DFT results

Q: What does r²SCAN give for NaBiMoO$_4$(SO$_4$) (space group I$\bar{4}$, tetragonal)?
A: The energy above the hull (EAH) is 15 meV/atom, the cohesive energy E$_c$ is 4.72 eV per atom, the mass per unit volume is 5.36 g/cm3 and the ΔH$_f$ (incl. SOC) is -1.781 eV per atom.

Q: What does HSE06 give for the Y$_\text{Hf}$–Y$_\text{Hf}$ complex in m-hafnium oxide (remark: the host may rearrange around Y_Hf–Y_Hf(+1))?
A: The total magnetic moment in charge state +1 is 1 μB.

Q: What does BLYP give for MnPt (platinum manganese) (space group P4/mmm, tetragonal)?
A: The a is 2.869 angstrom and the cell parameter along the c axis is 3.751 angstrom.
As measured, it has a = 2.827, c = 3.669 Å (diffraction).

Task: estimate the r2SCAN+U result for the (010) surface of AgMgNiF6 (space group C2/c) (ending in Mg over 2 F and NiF2, from the bulk band edges).
Answer: surface electron affinity χ 6.3 eV

Q: What does r²SCAN give for pyrochlore Cu$_2$Hg$_2$SF$_6$?
A: The average volume per atom is 14 Å^3/atom.
As measured, it has a volume of 14.06 Å³/atom (diffraction).

Q: What does HSE06 give for Ta on Ga's site in amorphous Ga2O3 (mean over sites) (remark: this method failed its lab check; a learned potential made the glass; only 1 of 6 sites gave a value)?
A: The E(0/-) - E$_{VBM}$ is 4.72 eV and the E$_{CBM}$ - E(0/-) is -1.00 eV.

Task: estimate the GW (G0W0@r2SCAN) result for YSnF$_7$ (space group P2$_1$, monoclinic).
Answer: theoretical direct band gap 9.89 eV, quasiparticle renormalization factor Z at the VBM 0.80, Z(CBM) 0.87, theoretical band gap with SOC 9.89 eV and theoretical smallest direct gap including spin–orbit coupling (SOC) 9.89 eV

Q: What does r2SCAN+rVV10 give for the (100) surface of BaMnPF (space group P4/nmm, tetragonal) (5.9-Å-thick slab)?
A: The N(E) within ~0.2 eV of E$_F$ is 0.245 states/eV per atom, the spin polarization near the Fermi level is 51.35 % and the largest atomic spin magnetic moment is 3.110 μB.

Q: What does r2SCAN+rVV10 give for Y$_4$As$_2$PTe (space group P2/m, monoclinic)?
A: The ρλ along the worst axis is 28.9 ×10⁻¹⁶ Ω m².

Q: What does r²SCAN give for ErCoGa (space group Pnma)?
A: The interband ε$_2$ averaged over 800–2500 nm is 36.

Task: estimate the r²SCAN result for WMo$_5$ (space group C2/m, monoclinic).
Answer: imaginary part of the interband dielectric function at 0.5 eV 16, imaginary part of the interband dielectric function at 0.75 eV 20, imaginary part of the interband dielectric function at 1 eV 20, imaginary part of the interband dielectric function at 1.25 eV 18, imaginary part of the interband dielectric function at 1.5 eV 21 and imaginary part of the interband dielectric function at 2 eV 30

Q: What does r²SCAN give for the (010) surface of CrB-type vanadium monoboride (space group Cmcm, orthorhombic)?
A: The γ$_{surf}$ is 4.1 J m⁻².

Q: What does r²SCAN give for V5MnOs4 (space group P4/mmm) (on the lattice of V5MnFe4)?
A: The N(E) within ~0.2 eV of E$_F$ is 1.075 states/eV per atom.

Task: estimate the DD-RSH-CAM result for V$_\text{S}$ in SrLa$_2$S$_2$F$_4$ (space group I4/mmm, tetragonal) (remark: further charges may be stable).
Answer: E(2+/+) - E$_{VBM}$ 2.70 eV and E$_{CBM}$ - E(2+/+) 0.84 eV

Task: estimate the r2SCAN+rVV10 result for ScCrTaO$_7$ (space group P1, triclinic).
Answer: mass per unit volume 5.08 g/cm3, ΔE vs. competing phases 21 meV/atom and cohesive energy E$_c$ 6.40 eV per atom

Q: What does r2SCAN+rVV10 give for BaGeAs (space group P$\bar{6}$m2, hexagonal)?
A: The shear modulus is 15.0 GPa, the Young's modulus (Y) is 40.6 GPa, the Poisson ratio (ν) is 0.35, the mass per unit volume is 5.50 g/cm3, the hydrostatic bulk modulus is 46.0 GPa and the universal anisotropy index A^U is 3.9.

Q: What does r²SCAN give for ZrCu (space group Cm, monoclinic)?
A: The closest Cu–Cu contact distance is 2.55 angstrom and the shortest Zr–Cu distance is 2.66 angstrom.

Task: estimate the r2SCAN+rVV10 with HSE06 band edges result for O$_\text{S}$ in orthorhombic germanium monosulfide (space group Pnma, orthorhombic).
Answer: E(0/2-) - E$_{VBM}$ 1.60 eV and E$_{CBM}$ - E(0/2-) 0.09 eV

Task: estimate the r2SCAN+U result for Sr$_2$Ca$_2$Bi$_2$Cu$_3$O$_{10}$ (space group I4/mmm, tetragonal).
Answer: absolute value of the spin moment μ$_S$ at the Cu site (SOC included) 0.51 μB

Q: What does r²SCAN give for VPt2Zn (space group P4/mmm)?
A: The real part ε$_1$ of the complex permittivity for 633 nm light is 0.78 and the imaginary part of the dielectric function at 633 nm is 26.

Q: What does r²SCAN give for amorphous Mg53Mo26Ni21 (remark: a learned potential made the glass)?
A: The mass density ρ$_m$ is 4.794 g/cm3, the average coordination number is 12.243, the mean nearest-neighbour bond distance is 2.892 angstrom and the E$_{form}$ is 0.154 eV per atom.

Q: What does PBEsol give for HfNbP$_2$ (space group R3m, rhombohedral)?
A: The theoretical band gap is 0.0 eV.

Q: What does r²SCAN give for Na$_2$HfSi$_4$O$_{11}$ (space group C2/c, monoclinic)?
A: The effective mass of electrons is 0.53 m₀.

Task: estimate the HSE06 result for C12H8CdN8S2 (space group P-1).
Answer: theoretical direct band gap 4.29 eV and theoretical band gap with SOC 4.26 eV

Q: What does r²SCAN give for Sc$_2$Pd$_4$GeSi (space group Amm2, orthorhombic)?
A: The Sc 3d electron count per atom (filled states) is 1.8, the occupied Sc 3d band centre relative to E$_F$ is -2.25 eV, the Pd 4d electron count per atom (filled states) is 9.2, the occupied Pd 4d band centre relative to E$_F$ is -3.73 eV, the Ge 4s electron count per atom (filled states) is 1.4 and the occupied Ge 4s band centre relative to E$_F$ is -9.35 eV.

Q: What does r²SCAN give for C15 TiCr$_2$ (absolute temperature 300 K)?
A: The median MFP of heat-carrying phonons is 100 nm, the median speed of heat-carrying phonons is 3.6 km/s and the τ$_{median}$ of heat-conducting phonons is 26 ps.

Q: What does r2SCAN+rVV10 give for In$_2$TeSe$_2$ (space group C2/m, monoclinic) (remark: without LO-TO splitting)?
A: The maximum zone-center phonon frequency (no LO-TO splitting) is 226 cm⁻¹.

Task: estimate the r²SCAN result for Sr$_6$YAl(BO$_3$)$_6$ (space group R$\bar{3}$, rhombohedral).
Answer: energy above the hull (EAH) 0.0 meV/atom, cohesive energy E$_c$ 6.49 eV per atom and mass per unit volume 4.25 g/cm3

Q: What does r²SCAN give for AgGa$_3$Al$_{12}$ (space group P4/mmm, tetragonal)?
A: The unscreened free-carrier plasma energy ħω_p is 9.13 eV, the lowest unscreened intraband plasma energy over electric-field directions is 7.35 eV, the lowest plasmon frequency is 15.08 eV, the plasmonic quality factor −ε$_1$/ε$_2$ at 633 nm is 3.6, the solar absorptance α$_s$ (opaque) is 7 % and the visible light transmittance of a 10 nm film is 10 %.

Task: estimate the r2SCAN+U result for TlCrMoF$_6$ (space group C2/c, monoclinic).
Answer: conduction-band effective mass along the bc-plane normal 6.2 m₀ and electron m* (∥ c) 39 m₀

Q: What does r²SCAN give for LaMg$_3$Pd (space group P2$_1$/m, monoclinic)?
A: The DOS at the Fermi level is 0.46 per eV per atom.

Task: estimate the r2SCAN+U result for Sr$_2$CrPuO$_6$ (space group P$\bar{1}$, triclinic).
Answer: Cr 3d electron count per atom (filled states) 4.1, mean energy of the filled chromium 3d states measured from the valence band edge -2.22 eV, Pu 6d electron count per atom (filled states) 1.7, mean energy of the filled plutonium 6d states measured from the valence band edge -3.83 eV, Pu 5f electron count per atom (filled states) 4.7 and mean energy of the filled plutonium 5f states measured from the valence band edge -2.04 eV